First-principles data

Crystal & Space group & System & lab value & Method & Remark & Result \\
\hline
Ni2Cu5Sn6Bi2 & P-3m1 & - & - & r2SCAN meta-GGA & - & ΔE$_{f}$ -0.01 eV per atom \\
Sr2Pd2Ag & Immm & - & - & HSE03 & - & DOS near E$_{F}$ (about ±0.2 eV) 0.286 states/eV per atom \\
Sn$_{2}$Pb$_{2}$S$_{3}$Se & Pmmm & - & - & PET-OMat-S (machine-learned potential) & - & Debye characteristic temperature from elastic data 217.6 K \\
Ag$_{2}$AuAsS$_{4}$ & I-4 & - & - & r2SCAN meta-GGA & - & distance between the nearest arsenic and sulfur atoms 2.22 Å; distance between the nearest gold and sulfur atoms 2.48 Å; distance between the nearest silver and sulfur atoms 2.54 Å \\
V$_{2}$Fe$_{4}$SnGe & P4/mmm & - & - & r2SCAN meta-GGA & - & shear modulus G 90 GPa; Young's modulus of elasticity 228 GPa \\
BiCuGe$_{2}$O$_{6}$ & C2/c & - & - & r2SCAN meta-GGA & - & average Bi Bader charge 2.04 e; average Cu Bader charge 0.70 e; average Ge Bader charge 2.47 e; average O Bader charge -1.28 e \\
PrRhS$_{3}$ & Pnma & - & - & r2SCAN meta-GGA & - & shear modulus G 48 GPa; Young's modulus of elasticity 126 GPa \\
Pt2Pd8Sn & C2/m & (001) surface, 11.9 Å film & - & HSE06 hybrid DFT & doubtful: it includes the strain energy of another functional's geometry & surface formation energy 1.86 J/m² \\
wurtzite ZnSe & P63mc & at 3 GPa & ZnSe (F-43m) at ambient pressure: shear modulus = 28.9 GPa (polycrystal, ultrasonic pulse-echo overlap), Young's modulus = 67.2 GPa (polycrystal, 298 K, chemical vapour deposited) & GGA-PBEsol & - & G$_{VRH}$ 27.41 GPa; Young's modulus (Voigt–Reuss–Hill average) 73.63 GPa; elastic tensor component C$_{11}$ 116.6 GPa; elastic tensor component C$_{12}$ 64.05 GPa; elastic tensor component C$_{13}$ 50.56 GPa \\
orthorhombic zinc silicon nitride & - & native N interstitial (N$_{\mathrm{i}}$) & - & r2SCAN with HSE06 band edges & - & zero-phonon transition energy for electron capture by the q = +1 defect 2.68 eV; reorganisation energy λ for electron capture by a centre of charge +1 0.86 eV; emission peak energy for radiative electron capture in charge state +1 1.82 eV; PL band width W(300 K) for electron capture by the +1 state 0.67 eV \\
lithiowodginite (LiTa$_{3}$O$_{8}$) & - & Mg-on-Li substitution (Mg$_{\mathrm{Li}}$), in the growth that favours it most & - & r2SCAN with HSE06 band edges & further charges may be stable & formation energy (E$_{F}$ = E$_{g}$/2) -1.86 eV \\
Cs$_{5}$Rb$_{3}$Br$_{8}$ & R-3m & - & - & r2SCAN+rVV10 & - & m$_{e}$* (DOS) 0.38 m_e; N$_{c}$ at 300 K 5.9e+18 cm⁻³; energy difference between the first and second conduction bands 0.55 eV; m$_{h}$* 2.7 m_e; density of states effective mass of holes 11 m_e; N$_{v}$ at 300 K 9e+20 cm⁻³ \\
zinc aluminum selenide & I-42m & +2% biaxial strain in the (110) plane & - & PET-MAD-S 1.6+D3(BJ) (machine-learned potential) & - & wavenumber of the lowest-lying optical phonon at the Brillouin zone centre (negative if imaginary) 91.42 1/cm \\
Pd$_{5}$Au & P4/mmm & - & - & GGA-PBEsol & - & G$_{VRH}$ 50.79 GPa; Young's modulus (Voigt–Reuss–Hill average) 140.4 GPa; elastic tensor component C$_{11}$ 283.6 GPa; elastic tensor component C$_{12}$ 137.0 GPa; elastic tensor component C$_{13}$ 179.8 GPa; elastic tensor component C$_{33}$ 233.4 GPa \\
non-crystalline (Al$_{2}$O$_{3}$)$_{0.471}$(HfO$_{2}$)$_{0.529}$ & - & - & - & r2SCAN meta-GGA & a learned potential made the glass & ε(0) 12.286 \\
Ti$_{2}$Nb$_{3}$Al$_{4}$ & C2/m & - & - & r2SCAN meta-GGA & - & V/N 16.6 Å³/atom \\
YInSn$_{2}$ & P4/mmm & - & - & r2SCAN meta-GGA & - & interband ε$_{2}$ at 3 eV 12; interband ε$_{2}$ at 5 eV 6.3 \\
Zr3TiTe8 & R-3m & - & - & PET-MAD-S 1.6 (machine-learned potential) & doubtful: it includes the strain energy of another functional's geometry & ΔE$_{f}$ -1.00 eV per atom \\
Mg6Ni2Ag & Immm & - & - & r2SCAN meta-GGA & - & width of the hyperbolic region 0.00 eV; mean interband ε″ (800–2500 nm) 43 \\
CaGdAgS3 & C2/m & - & - & r2SCAN meta-GGA & - & valence-band separation E$_{v1}$ − E$_{v2}$ within the VBM spin channel 0.57 eV \\
27R-SiC & R3m & -2% uniaxial strain along [0001] & - & r2SCAN meta-GGA & - & average transverse strain 0.179 % \\
Zn$_{2}$LaAuTe$_{4}$ & P2/m & - & - & r2SCAN meta-GGA & - & average distance from the Zn site to its 6 nearest neighbors 2.967 Å \\
Cs$_{3}$AuSi$_{4}$ & Pmmn & - & - & HSE06 hybrid DFT & - & calculated band gap E$_{g}$ 1.32 eV \\
Sr$_{2}$NiH$_{4}$ & Pmmn & - & - & r2SCAN meta-GGA & - & calculated lowest direct bandgap 0.84 eV \\